## NaTl2NbO4 (Pmn21)
hybrid DFT (HSE06) results
volume per atom: 23 A^3/atom

## β-sodium ferrite
r2SCAN+U results
volume per atom: 14 A^3/atom
experimental value: volume = 13.60 Å³/atom (diffraction)

## Pr2O2(CO3) (Cmcm)
DFT (r2SCAN) results
volume per atom: 14 A^3/atom

## CuAuAgIn (P4_2/mmc)
r2SCAN+SOC results
volume per atom: 17 A^3/atom

## Mg3Ru2In2 (R-3m)
r2SCAN+rVV10 results
volume per atom: 18 A^3/atom

## SrReSi (P4/nmm)
DFT (PBEsol) results
volume per atom: 23 A^3/atom

## Pt2GeSi (Cm)
mBEEF results
volume per atom: 16 A^3/atom

## Ni5Pt2Si3 (Cmc2_1)
DFT (r2SCAN) results
volume per atom: 12 A^3/atom

## C13H20O5 (P2_1)
r2SCAN+rVV10 results
volume per atom: 8 A^3/atom

## lithium hydrogen fluoride (LiHF2) (R-3m)
hybrid DFT (HSE06) results
volume per atom: 8 A^3/atom

## scheelite-type yttrium vanadate, -1% uniaxial strain along [001]
DFT (LDA) results
volume per atom: 11 A^3/atom
experimental value: unstrained YVO4 (I41/amd): volume = 13.28 Å³/atom (diffraction)

## GeSb2Se7 (P-1)
r2SCAN+rVV10 results
volume per atom: 29 A^3/atom

## Pt2ZnGe2 (P-3m1), at 8 GPa
r2SCAN+SOC results
volume per atom: 16 A^3/atom

## stannite-type copper manganese tin sulfide, +1.5% biaxial strain in the (110) plane
DFT (r2SCAN) results
volume per atom: 21 A^3/atom

## L12 Pt3Sn (Pm-3m)
DFT (PBEsol) results
volume per atom: 16 A^3/atom
experimental value: volume = 16.00 Å³/atom (diffraction)

## Zr2CuRh (Cmmm), 1 + 1 superlattice
BEEF-vdW results
volume per atom: 18 A^3/atom

## Ho14Si4As13 (P-3m1)
DFT (r2SCAN) results
volume per atom: 23 A^3/atom

## AgBS2 (P2_1)
DFT (r2SCAN) results
volume per atom: 19 A^3/atom

## VCrMn2 (Fm-3m)
DFT (r2SCAN) results
volume per atom: 14 A^3/atom

## HgC4F6 (P-1)
rev-vdW-DF2 results
volume per atom: 15 A^3/atom
experimental value: volume = 13.73 Å³/atom (110 K, diffraction)

## PdIn2I8 (C2/m)
r2SCAN+rVV10 results
volume per atom: 41 A^3/atom

## MnNi2AgN (P4/mmm)
DFT (r2SCAN) results
volume per atom: 12 A^3/atom

## Pd7Cd (Fm-3m), +1.2% biaxial strain in the (110) plane
HISS results
volume per atom: 15 A^3/atom

## Au5Al (P4/mmm), +0.8% biaxial strain in the (001) plane
EAM (force field) results
volume per atom: 17 A^3/atom

## Cr5B3 (I4/mcm), -0.75% biaxial strain in the (001) plane
SCAN+rVV10 results
volume per atom: 9 A^3/atom
experimental value: unstrained Cr5B3 (I4/mcm): volume = 9.91 Å³/atom (diffraction)

## K2TeCl4Br2 (I4/mmm)
DFT (PBEsol) results
volume per atom: 30 A^3/atom

## Ta2AlC MAX phase, -1% biaxial strain in the (11-20) plane
hybrid DFT (HSE06) results
volume per atom: 14 A^3/atom

## SrPd2SiP (I4mm)
DFT (r2SCAN) results
volume per atom: 18 A^3/atom

## Y4Ru2NiGa (R-3m)
DFT (r2SCAN) results
volume per atom: 20 A^3/atom

## C11H13BrN2O2S2 (P-1)
r2SCAN+rVV10 results
volume per atom: 11 A^3/atom

## ordered AuAl0.5Ga0.5S2 (I-4)
DFT (r2SCAN) results
volume per atom: 21 A^3/atom

## Nd2SiO4Se (Pbcm)
DFT (r2SCAN) results
volume per atom: 15 A^3/atom